Calculated properties

La3MnGa5O14 [P321]
functional: r2SCAN+U shifted to the HSE06 gap
ordinary refractive index at 589 nm: 1.98
n (E ∥ c, λ = 589 nm): 2.03

MgNbCo2 [P4/mmm], on the lattice of MgNbPt2
functional: PET-OMat-S (machine-learned potential)
remark: without LO-TO splitting
highest phonon wavenumber at q = 0 (without LO–TO splitting): 181 cm-1

ZnCu₂Zr₃ [Cmmm, orthorhombic]
functional: r²SCAN
ε_2 at 3 eV excluding the intraband (Drude) term: 13
ε_2 at 5 eV excluding the intraband (Drude) term: 9.2

C₂F₆Hg₂O₆S₂ [P1̄, triclinic], under 1.5 GPa pressure
functional: SevenNet-0+D3(BJ) (machine-learned potential)
volume per atom: 14 Å³ per atom
lab value: C2F6Hg2O6S2 (P-1) at ambient pressure: volume = 15.53 Å³/atom (diffraction)